Calculated properties

- ordered Cd0.6Mg0.4Se0.2Te0.8 in I-4m2, P = 1 GPa: M06-SX calculated band gap E_g 2.08 eV
- In-Ga-Sn compound InGa2Sn in Fm-3m: AM05 calculated band gap E_g 0.00 eV
- BAl4AsSb4 in R3m: HSE calculated band gap E_g 0.00 eV
- PbMgCs2SeS3 in Cm: DD-RSH-CAM calculated band gap E_g 3.16 eV
- Nb2Cs3AsSe11 in Cc: vdW-DF3-opt2 calculated band gap E_g 1.05 eV
- Hg3Be5S7Se in P3m1, +2.4% biaxial strain in the (10-10) plane, other dimensions held: GGA-PBEsol calculated band gap E_g 0.19 eV
- NaEu4S5 (sodium europium sulfide) in I4/m: HSE calculated band gap E_g 0.00 eV
- LiNb6O12 (lithium niobium oxide) in C2/c: r²SCANh calculated band gap E_g 0.00 eV
- AsS2 in C2/m: HSE calculated band gap E_g 1.65 eV
- Ti-Ga compound Ti3Ga, (111) film, about 9 Å thick, with gold in place of the outermost gallium: vdW-DF-cx calculated band gap E_g 0.00 eV
- Zn-Ni compound ZnNi in R-3m: PBEsol+DMFT calculated band gap E_g 0.00 eV
- Ni-Pd-In compound NiPd4In in Cmmm, P = 1.5 GPa: r²SCAN calculated band gap E_g 0.00 eV
- Ba-Au-In compound BaAuIn in P-6m2: SG4 calculated band gap E_g 0.00 eV
- Au5In2Sb2 (gold indium antimonide) in P-3m1: GGA-PBEsol calculated band gap E_g 0.00 eV
- ordered Mg0.25Cd0.75S0.5Te0.5 in P3m1: GGA-PBEsol (remark: doubtful: the gap is so narrow that the bands may be crossed or inverted) calculated band gap E_g 0.09 eV
- Al4PAs2Sb in I-42m: PBEsol+D3(BJ) calculated band gap E_g 1.11 eV
- ordered Ga0.25Al0.75N in Pm: evGW0 calculated band gap E_g 5.73 eV [observed: Ga0.25Al0.75N (alloy, wurtzite, P63mc): band gap = 5.25 eV (film, 300 K, deep-UV photoluminescence)]
- U2RhC2 (uranium rhodium carbide) in I4/mmm, (001) slab, slab thickness = 6.2 Å: GGA-PBEsol calculated band gap E_g 0.00 eV [observed: bulk U2RhC2 (I4/mmm): band gap = 0 eV (a metal, no gap)]
- ordered Mg0.5Zn0.5S0.75Se0.25 in P3m1, [11-20] axis strained by +2%, remaining dimensions unchanged: HSE calculated band gap E_g 2.84 eV
- YCrPoO6 in P-31c: r²SCAN calculated band gap E_g 0.75 eV
- C9H8O4S in P-1: HSE calculated band gap E_g 3.33 eV
- tetragonal KN3: GGA-PBEsol calculated band gap E_g 4.18 eV
- wolframite-type MgWO4 in P2/c, on the r2SCAN structure: evGW0 calculated band gap E_g 5.70 eV [observed: band gap = 4.06 eV (wolframite, monoclinic)]
- Li4SnO4 (lithium tin oxide) in Cmcm: HSE calculated band gap E_g 4.50 eV